First-principles data

r2SCAN gives Al2 O9 Ti1 Y3 (space group P3̄m1, no. 164) (cell parameters taken from La₃TiAl₂O₉) an electronic density of states near the Fermi level (within about 0.4 eV) of 0.258 states/eV per atom, a DOS spin polarization near EF of 69.60 % and a maximum atom-resolved spin moment of 0.586 Bohr magnetons.

HISS predicts that Pb1 Te3 Tl4 (space group I4/mcm, no. 140) (structure relaxed with r2SCAN+rVV10) has a calculated energy gap of 0.44 eV. Experiment gives it a band gap of 0.19 eV (tetragonal, single crystal, ellipsometry / UV-vis diffuse reflectance).

r²SCAN+rVV10 predicts that monolayer MoSSe (S side down) on HfN(100) has an unrelaxed work of separation W_sep of 1.611 J/m^2, an interlayer spacing at the contact of 2.764 Å, a work function Φ of the contact of 2.247 eV and a vacuum level change (sheet-covered minus bare surface) of 1.864 eV.

r²SCAN with HSE06 band edges gives N on S's site in Y3ONS2 (space group C2/m) (site 4i at 0.22 0 0.15) an unpaired-electron count n_unp at a net charge of 0 of 1 and an unpaired-electron count n_unp at a net charge of -1 of 0.00.

r²SCAN+D3(BJ) predicts that Bi1 Li1 O1 Se1 (space group P4/nmm, no. 129) (-2.25% biaxial strain parallel to (001), zero out-of-plane strain) has an E(ε) − E(0) of 11.78 meV/atom and an average in-plane normal stress (+ tensile, − compressive) of -5.053 GPa.

r2SCAN predicts that Co8 Ga1 Y3 (space group R3m, no. 160) has a N_4d(EF) of Y in states/(eV·Y atom) of 0.42, a N_3d(EF) of Co in states/(eV·Co atom) of 1.02, a N_4s(EF) of Ga in states/(eV·Ga atom) of 0.031 and a N_4p(EF) of Ga in states/(eV·Ga atom) of 0.58.

r²SCAN with HSE06 band edges predicts that a lithium-on-strontium antisite in Li4 P2 Sr1 (space group R3̄m, no. 166) (at the chemical potential limit most favorable to the defect) has a ΔEf(q = 0) with the Fermi energy at the VBM of 1.55 eV and a ΔEf(q = -1) with the Fermi energy at the VBM of 1.59 eV.

r2SCAN gives Al4 Au3 Ga1 Y2 (space group P4̄m2, no. 115) an optical absorption per unit volume of a small spherical particle in water between 400 and 700 nm of 17 μm²/μm³ and an optical absorption per unit volume of a small spherical particle in water between 700 and 1350 nm of 6.9 μm²/μm³.

TPSSh gives K3 O4 Sb1 (space group P4̄3n, no. 218) (biaxially strained by -3% in the (001) plane) a calculated energy gap of 4.08 eV.

HSE12 predicts that S1 Se3 Sn1 Zr1 (space group P2₁/m, no. 11) has a calculated energy gap of 1.54 eV.

GW (G0W0@r²SCAN) gives CaFe2O4-type strontium yttrium oxide a calculated energy gap of 6.07 eV. In the lab, it shows a band gap of 6.1 eV (vacuum-ultraviolet reflectance).

r²SCAN+U gives Fe₂GeO₄ (iron orthogermanate) (space group I4₁/a, no. 88) a Fe 3d PDOS per atom integrated over occupied states of 6.2, a Fe 3d-band center vs. VBM (occupied states) of -3.57 eV, a Ge 4s PDOS per atom integrated over occupied states of 0.6, a Ge 4s-band center vs. VBM (occupied states) of -9.16 eV, a Ge 4p PDOS per atom integrated over occupied states of 1.0 and a Ge 4p-band center vs. VBM (occupied states) of -6.16 eV.